DFT results

2H-VTe2; PBEsol+DMFT; electronic heat capacity coefficient γ 20.832 mJ/(mol K²)
Ni4ZnAl in C2/m; PBEsol+DMFT; electronic heat capacity coefficient γ 12.906 mJ/(mol K²)
hexagonal TiMoV2N4 in #187; PBEsol+DMFT; electronic heat capacity coefficient γ 16.440 mJ/(mol K²)
monoclinic Rh5Ru in #10; PBEsol+DMFT; electronic heat capacity coefficient γ 18.702 mJ/(mol K²)
cubic ordered W0.75Mo0.25 in #223; PBEsol+DMFT; electronic heat capacity coefficient γ 0.725 mJ/(mol K²)
tetragonal Zn2GeVP4 in #82, with the lattice vectors of Zn2GeSiP4; PBEsol+DMFT; electronic heat capacity coefficient γ 22.336 mJ/(mol K²)
Ti3Fe2Ga3 in P-62m; PBEsol+DMFT; electronic heat capacity coefficient γ 17.736 mJ/(mol K²)
tetragonal InNi2Pd in #123; PBEsol+DMFT; electronic heat capacity coefficient γ 26.424 mJ/(mol K²)
orthorhombic Ag3Co7 in #38; PBEsol+DMFT; electronic heat capacity coefficient γ 276.3 mJ/(mol K²)
trigonal CrNb2Ta3C6 in #156, uniaxial strain ε = -4.5% along [1-100]; PBEsol+DMFT; electronic heat capacity coefficient γ 30.96 mJ/(mol K²)
triclinic ordered Ta0.5Nb0.5As2 in #1; PBEsol+DMFT; electronic heat capacity coefficient γ 0.534 mJ/(mol K²)
trigonal Al3Cu2Co in #156, (11-20) surface, 5.4 Å slab; PBEsol+DMFT; electronic heat capacity coefficient γ 24.756 mJ/(mol K²)
orthorhombic Pt5Rh3Ag in #42; PBEsol+DMFT; electronic heat capacity coefficient γ 58.293 mJ/(mol K²)
tetragonal NiIr2O6 in #136; PBEsol+DMFT; electronic heat capacity coefficient γ 23.175 mJ/(mol K²)
orthorhombic SnAl5Pd3Ru3 in #35, ε_biax = -1% in the (001) plane; PBEsol+DMFT; electronic heat capacity coefficient γ 6.82 mJ/(mol K²)
monoclinic AgNiSe3 in #12; PBEsol+DMFT; electronic heat capacity coefficient γ 5.370 mJ/(mol K²)
cubic CuNiMg2 in #225; PBEsol+DMFT; electronic heat capacity coefficient γ 4.320 mJ/(mol K²)
cubic Fe4ReTi in #216; PBEsol+DMFT; electronic heat capacity coefficient γ 71.64 mJ/(mol K²)
cubic VCuO3 in #204; PBEsol+DMFT; electronic heat capacity coefficient γ 26.785 mJ/(mol K²)
orthorhombic Al6PtCo5 in #65; PBEsol+DMFT; electronic heat capacity coefficient γ 38.71 mJ/(mol K²)
ZrCoSi in Pnma, (010) surface, 5.7 Å film; PBEsol+DMFT; electronic heat capacity coefficient γ 6.345 mJ/(mol K²)
V in Im-3m, -2% biaxial strain in the (111) plane; PBEsol+DMFT; electronic heat capacity coefficient γ 5.586 mJ/(mol K²); vs lab value: unstrained V (Im-3m): Sommerfeld coefficient 9.26 mJ/(mol K²) (low-temperature calorimetry)
orthorhombic V3Ta2 in #69, under 8 GPa; PBEsol+DMFT; electronic heat capacity coefficient γ 18.645 mJ/(mol K²)
cubic RhFe4Cr in #216, (001) in-plane biaxial strain of +2.25%, no out-of-plane cell relaxation; PBEsol+DMFT; electronic heat capacity coefficient γ 174.90 mJ/(mol K²)
trigonal Ni4PtRh5 in #156, uniaxial strain ε = -3.6% along [0001]; PBEsol+DMFT; electronic heat capacity coefficient γ 69.88 mJ/(mol K²)
orthorhombic Ru2YP2 in #69; PBEsol+DMFT; electronic heat capacity coefficient γ 4.720 mJ/(mol K²)
PdCuAsSe in P4/nmm; PBEsol+DMFT; electronic heat capacity coefficient γ 2.724 mJ/(mol K²)
tetragonal AlNi2CaSi in #119; PBEsol+DMFT; electronic heat capacity coefficient γ 7.315 mJ/(mol K²)
tetragonal SnNbZr in #139; PBEsol+DMFT; electronic heat capacity coefficient γ 4.581 mJ/(mol K²)
hexagonal RuCaO3 in #182; PBEsol+DMFT; electronic heat capacity coefficient γ 17.815 mJ/(mol K²); vs lab value: RuCaO3 (Pnma): Sommerfeld coefficient 73 mJ/(mol K²) (from the specific heat)
MnCr2, slab model of the (0001) surface, ~12 Å thick ({111} of the parent cubic lattice), outermost Cr replaced by V; PBEsol+DMFT; electronic heat capacity coefficient γ 10.008 mJ/(mol K²)
tetragonal CrTa3 in #123, with the lattice vectors of Ta3W; PBEsol+DMFT; electronic heat capacity coefficient γ 16.968 mJ/(mol K²)